Simulation summary

We ran r2SCAN meta-GGA on monoclinic Nb8 Ni3 Ru1 (C2/m, monoclinic) (-1% biaxial strain in the (001) plane) and found that its unit-cell parameter a is 8.387 Å, its b is 7.204 Å, its c lattice constant is 6.553 Å, its ρ is 9.045 g/cm3, its mean nearest-neighbor separation is 2.618 Å and its minimum distance from Ni to its nearest neighbors is 2.615 Å. We ran r2SCAN meta-GGA on rhombohedral B2 O6 Sr1 Y1 (R-3, rhombohedral) and found that its Curie point temperature is 62 K. We ran r2SCAN meta-GGA on SrCa3S4 (P4/mmm) (+1.5% uniaxial strain along [110], other dimensions held) and found that its mean nearest-neighbor separation is 2.845 Å, its minimum distance from Ca to its nearest neighbors is 2.814 Å and its longest Ca–neighbour distance in the first coordination sphere is 2.944 Å. We ran r2SCAN meta-GGA on rhombohedral O6 Ti1 Y2 Zn1 (R3, rhombohedral) and found that its electric field gradient Vzz at Zn is 3.74 ×10²¹ V/m², its EFG asymmetry parameter η at the Zn site is 0.00, its size of the Zn NMR quadrupolar coupling CQ is 11.0 MHz, its highest Zn NQR frequency is 3.31 MHz, its electric field gradient Vzz at Ti is 1.77 ×10²¹ V/m² and its EFG asymmetry parameter η at the Ti site is 0.00. When 3C-SiC (F-43m) is calculated with PET-OMAD-S (machine-learned potential), the modulus of rigidity (Hill average) is 172.7 GPa, the modulus of elasticity (Hill average) is 407.8 GPa, the elastic stiffness constant C11 is 369.6 GPa, the elastic stiffness constant C12 is 134.1 GPa, the elastic stiffness constant C44 is 223.3 GPa and the Poisson's ratio (Voigt–Reuss–Hill average) is 0.180. In the lab, it shows a shear modulus of 192 GPa (zinc blende (3C, beta), quoted earlier experiment), a Young's modulus of 480 GPa (β (3C), single crystal, whiskers, along whisker axis), a C11 of 390 GPa (cubic), a C12 of 142 GPa (β, single crystal, 298 K), a C44 of 256 GPa (zinc blende (3C, beta), quoted earlier experiment) and a Poisson's ratio of 0.14 (3C (β)). We ran r2SCAN meta-GGA on CaMnRhAs2 (I-4m2) and found that its elastic constant C11 is 137 GPa, its elastic constant C12 is 51.4 GPa, its elastic constant C13 is 57.9 GPa, its elastic constant C33 is 71.4 GPa, its elastic constant C44 is 20.9 GPa and its elastic constant C66 is 38.7 GPa. We ran r2SCAN meta-GGA on amorphous Si63C23H14 at 2.222 g/cm³ (remark: a learned potential made the glass) and found that its static k value is 12.722. We ran r2SCAN+rVV10 on monoclinic C13H22O (P2_1, monoclinic) and found that its E_f is -0.19 eV atom⁻¹. We ran r2SCAN+rVV10 on HfMo2 (110) [Fd-3m]/YScO3 (100) [Pnma] and found that its minimum atom–atom distance between film and substrate is 2.01 Å and its interface dipole potential step ΔV is 1.23 eV. We ran r2SCAN meta-GGA on tetragonal O4 Sb1 V1 (I4_1md, tetragonal) (at 600 K) and found that its size of cubic forces relative to harmonic forces in per cent for classical thermal motion is 19, its Γ_4ph as a percentage of Γ_total for heat-carrying phonons is 4 and its Wigner coherence term as a percentage of total κL is 4. We ran r2SCAN meta-GGA on monoclinic Bi1 Sc4 Se2 Te1 (P2/m, monoclinic) and found that its DOS(EF) (with SOC) is 0.52 per eV per atom. We ran r2SCAN meta-GGA on Sc3Al (P63/mmc) (remark: metallic, and in good metals electrons carry most of the heat) and found that its bulk-to-shear modulus ratio is 1.53, its speed of longitudinal sound waves is 6.47 km s⁻¹, its transverse acoustic velocity is 3.82 km s⁻¹, its average acoustic velocity is 4.23 km s⁻¹, its T_Debye is 451 K and its theoretical minimum κL is 1.0 W m⁻¹ K⁻¹. We ran r2SCAN meta-GGA on tetragonal Al1 Ga5 Y2 (I4/mmm, tetragonal) and found that its computed energy band gap is 0.00 eV. When Ba3P6O6N8 (P-3) (at 300 K) is calculated with r2SCAN meta-GGA, the median mean free path of heat carriers is 22 nm, the median group velocity of heat-carrying phonons is 2.7 km s⁻¹ and the τ_median of heat-conducting phonons is 9.6 ps. When orthorhombic As2 Ba2 Zn1 (Ibam, orthorhombic) is calculated with r2SCAN+rVV10, the elastic constant C44 is 14.2 GPa, the elastic constant C55 is 21.0 GPa and the elastic constant C66 is 19.0 GPa. When orthorhombic Cu1 In2 Mg2 (Ibam, orthorhombic) is calculated with r2SCAN meta-GGA, the avg. Bader vol. (Mg) is 9.9 Å3, the avg. Bader vol. (Cu) is 21.4 Å3 and the avg. Bader vol. (In) is 32.0 Å3.